We ran r2SCAN+rVV10 on AgP15 [P-1] and found that its nearest neighbours (P–P) is 2.17 Å and its nearest neighbours (Ag–P) is 2.50 Å. We ran rev-vdW-DF2 on C4H11NO2Te [Pmn21] and found that its computed smallest direct gap is 2.872 eV. We ran HSE06 on Zr3Si5C8 [P3m1] (remark: doubtful: it includes the strain energy of another functional's geometry) and found that its energy of formation is -0.1 eV per atom. We ran r2SCAN on Mn3C [Cmcm] and found that its field gradient Vzz (C) is -1.03 ×10²¹ V/m² and its field gradient's asymmetry (C) is 0.57. We ran HSE06 + SOC on electrons in Ca3Ge2P4 [P21/c] and found that its highest power factor over relaxation time (300 K) is 10 ×10¹⁰ W/(m K² s), its highest power factor over relaxation time (600 K) is 29 ×10¹⁰ W/(m K² s) and its highest power factor over relaxation time (900 K) is 44 ×10¹⁰ W/(m K² s). We ran rMS-RPBEl on the (010) surface of W2Ga2Al7 [C2/m] (12.2 Å film) and found that its work function is 3.9 eV. When PdBr3F [C2/m] is calculated with r2SCAN, the permittivity at 633 nm (ε1) is 0.89 and the permittivity at 633 nm (ε2) is 4.4. We ran r2SCAN on TaVCo2Ge2 [Pm] and found that its computed least direct gap is 1.13 eV and its computed band gap with spin-orbit coupling is 1.00 eV. When La6C2O3N [C2/m] is calculated with r2SCAN, the field gradient Vzz (C) is 0.14 ×10²¹ V/m², the field gradient's asymmetry (C) is 0.04, the field gradient Vzz (N) is 0.41 ×10²¹ V/m², the field gradient's asymmetry (N) is 0.12, the quadrupole coupling size (N) is 0.203 MHz and the highest NQR line (N) is 0.158 MHz. When Zr6AuBi2 [P-62m] is calculated with r2SCAN (remark: metallic, and in good metals electrons carry most of the heat), the bulk over shear modulus is 2.04, the longitudinal sound speed is 4.50 km/s, the transverse sound speed is 2.45 km/s, the mean sound speed is 2.73 km/s, the Debye temperature is 286 K and the minimum lattice thermal conductivity is 0.64 W/(m K). When NbW5Mo [Fmm2] (+2.25% biaxial strain in the (001) plane, other dimensions held) is calculated with r2SCAN, the mean distance to the nearest neighbour is 2.759 Å, the shortest distance from W to its first shell of neighbours is 2.744 Å and the longest distance from W to its first shell of neighbours is 3.280 Å. We ran r2SCAN on CaCu2Ge [P63/mmc] and found that its permittivity at 633 nm (ε1) is -6.0 and its permittivity at 633 nm (ε2) is 13. We ran PBEsol on ThO2 [Fm-3m] (at 9 GPa) and found that its volume is 14 Å³ per atom. Measurements on ThO2 (Fm-3m) at ambient pressure find a volume of 14.63 Å³/atom (diffraction). We ran r2SCAN+rVV10 on Mn4Cr6Si2Te15 [P31m] and found that its density is 5.46 g/cm³, its energy above competing phases is 98 meV/atom, its cohesive energy is 3.45 eV/atom and its states at Fermi level is 0.27 per eV per atom. We ran r2SCAN+rVV10 with HSE06 band edges on substitutional S on the O site in SrSeO3 [P21/c] (site 4e at 0.35 -0.06 0.77, in the growth that favours it most) (remark: further charges may be stable) and found that its formation energy with Fermi level in mid gap is 3.33 eV. When defect chalcopyrite ZnGa2Se4 [I-4] is calculated with optB86b-vdW, the energy of formation is -0.6 eV per atom.